Calculated properties

| formula | space group | system | functional | remark | result | experiment |
|---|---|---|---|---|---|---|
| MnPd2Pb | Fm-3m | - | PET-OMat-S (machine-learned potential) | - | lowest optical phonon at the zone centre (negative if imaginary) 88.07 cm⁻¹ | - |
| GaFe5Mn2N8 | I-4m2 | double counting: fixed, bands: r2scan, kelvin: 600 | r2SCAN+DMFT at 600 K with a fixed double counting | - | magnetic ions' share of the states at the poorer edge of the gap by DMFT, taken as 0 if there is no gap or a wide band sets it 0.00 % | - |
| VRbOBr4 | C2 | - | r2SCAN+rVV10 | - | energy above hull 24 meV/atom; cohesive energy 3.59 eV/atom; density 4.07 g/cm³ | - |
| γ-FeSi2 | - | - | DFT (r2SCAN) | - | volume 13 Å³ per atom | FeSi2 (P4/mmm): volume = 12.88 Å³/atom (diffraction) |
| CaMn2P4O14 | P1 | - | r2SCAN+U | - | bulk over shear modulus 1.71; longitudinal sound speed 5.51 km/s; transverse sound speed 3.16 km/s; mean sound speed 3.51 km/s; Debye temperature 445 K; minimum lattice thermal conductivity 1.2 W/(m K) | - |
| ZnB2F8 | C2/m | - | r2SCAN+rVV10 | - | distance to the next valence band 0.00 eV | - |
| In4NP3 | P3m1 | (11-20) surface, 6.0 Å film | HISS | - | surface electron affinity 4.1 eV | - |
| PtPdCo4 | Cm | - | DFT (r2SCAN) | - | net magnetic moment 1.4 μB per atom | - |
| CdSrO2 | I41/amd | - | DFT (r2SCAN) | - | density 6.41 g/cm³; energy above competing phases 12 meV/atom; cohesive energy 4.24 eV/atom | - |
| BaRu2O6 | P-31m | Ba migration by the vacancy mechanism, charge: 2, path: the easiest | HSE06 on a learned potential's paths | - | migration barrier 2.28 eV | - |
| Ca2V2O7(O2) | C2/c | - | DFT (r2SCAN) | - | bulk over shear modulus 2.61; longitudinal sound speed 4.86 km/s; transverse sound speed 2.45 km/s; mean sound speed 2.75 km/s; Debye temperature 331 K; minimum lattice thermal conductivity 0.89 W/(m K) | - |
| Sc4Ru3Au | P4/mmm | - | DFT (r2SCAN) | - | elastic constant (C11) 224 GPa; elastic constant (C12) 110 GPa; elastic constant (C13) 103 GPa; elastic constant (C33) 221 GPa; elastic constant (C44) 56.5 GPa; elastic constant (C66) 66.8 GPa | - |
| MgYAl | P63/mmc | (10-10) surface, 13.1 Å film | HSEsol | doubtful: it includes the strain energy of another functional's geometry | surface energy 1.6 J/m² | - |
| RbCsSeO3 | P-3m1 | - | DFT (r2SCAN) | - | electron mass (in the ab plane) 1.7 m_e; electron mass (along c) 3.0 m_e | - |
| GaAuSe2 | P42/m | - | r2SCAN+rVV10 | - | shear modulus 8.1 GPa; Young's modulus 20.7 GPa; Poisson ratio 0.28; density 6.19 g/cm³; hydrostatic bulk modulus 14.4 GPa; universal anisotropy index 1.7 | - |
| Ni6Cd2PbTe3O18 | P63/m | - | hybrid DFT (HSE06) | - | sizes of the largest moments within atomic spheres (Ni) 1.70 μB | - |